Computed values

- CSe2 (space group Pnma): r²SCAN+D3(BJ) volume 29.2 Å³/atom
- CsRb4I5 (space group Immm, No. 71): DFT-LDA volume 46.8 Å³/atom
- NbAu8 (space group I4/mmm): DFT (r2SCAN) volume 17.6 Å³/atom
- Cu2O(O2) (space group P2/c, No. 13): r²SCAN+U volume 10.1 Å³/atom
- Ba3Bi5 (space group Fdd2, No. 43): r²SCAN+rVV10 volume 38.7 Å³/atom
- Pb3Hg2S4Te (space group R3m), at 4 GPa: DFT (r2SCAN) volume 24.3 Å³/atom
- NiPtBi2 (space group P-3m1, No. 164): SevenNet-0 (machine-learned potential) volume 21.7 Å³/atom
- Bi2FeO6 (space group P-3): r²SCAN+U volume 13.1 Å³/atom
- VNbCN (space group R-3m): SevenNet-l3i5 (machine-learned potential) volume 10.0 Å³/atom
- Zn3S2Se (space group I-4m2, No. 119), -1% biaxial strain in the (100) plane: Stillinger-Weber (force field) volume 20.7 Å³/atom
- Nb4VB6 (space group Cmmm, No. 65): DFT (PBEsol) volume 10.3 Å³/atom
- HfCoIn5 (space group P4/mmm, No. 123): DFT (r2SCAN) volume 20.7 Å³/atom
- Ag3SbO4 (space group P4_122, No. 91): hybrid DFT (HSE06) volume 14.1 Å³/atom
- Ti2BC (space group Amm2, No. 38): N12 volume 9.5 Å³/atom
- Ti5Nb5Sb6 (space group Amm2, No. 38): DFT (r2SCAN) volume 19.1 Å³/atom
- Cu18Zn2O15 (space group I4_1/a, No. 88): r²SCAN+rVV10 volume 11.8 Å³/atom
- RhC2O5 (space group Pca2_1, No. 29): HSE06+D3 volume 13.5 Å³/atom
- ε-TaN (space group P-62m, No. 189): hybrid DFT (HSE06) volume 11.3 Å³/atom; vs measured: volume = 11.34 Å³/atom (diffraction)
- W2FeB2 (space group Immm, No. 71): DFT (r2SCAN) volume 10.3 Å³/atom
- Ag2ZnSiTeS3 (space group Cm, No. 8): r²SCAN+rVV10 volume 22.3 Å³/atom
- Rb2InGaF6 (space group R-3, No. 148): DFT (r2SCAN) volume 17.8 Å³/atom
- Ag2Sn3 (space group P-3m1, No. 164): hybrid DFT (HSE06) volume 24.6 Å³/atom
- CsPS3 (space group Immm, No. 71): hybrid DFT (HSE06) volume 33.1 Å³/atom
- Ti3Ir2AuGa2Al (space group Amm2, No. 38): HISS volume 15.2 Å³/atom
- RhB (space group Immm): PET-MAD-S 1.6 (machine-learned potential) volume 10.7 Å³/atom
- Fe3Se3S (space group R-3m, No. 166): DFT (PBEsol) (remark: doubtful) volume 16.4 Å³/atom
- Ti3GaN (space group Cmcm): DFT (r2SCAN) volume 13.5 Å³/atom
- Sr2Mn2Si2C (space group C2/m, No. 12): DFT (r2SCAN) volume 19.2 Å³/atom
- MgLa3N (space group Pmmm), -2% biaxial strain in the (010) plane: r²SCAN+SOC volume 27.4 Å³/atom
- La3GaSn6 (space group Cmmm, No. 65): DFT (r2SCAN) volume 28.2 Å³/atom
- Mg2Ni2RhZn5 (space group P4/mbm, No. 127): DFT (r2SCAN) volume 14.1 Å³/atom
- CoHfSnO6 (space group P-1): r²SCAN+U+rVV10 volume 11.5 Å³/atom